{"formula": "MgTiO3 (magnesium titanium trioxide)", "sg": "Ibca", "measured": "MgTiO3 (R-3): formation enthalpy -1570 kJ/mol (298 K, Kubaschewski's thermochemical tables)", "xc": "DFT (r2SCAN)", "heat of formation [eV/atom]": -3.2}
{"formula": "Sc2NiAl4Ge2", "sg": "I4/mmm", "xc": "DFT (r2SCAN)", "heat of formation [eV/atom]": -0.6}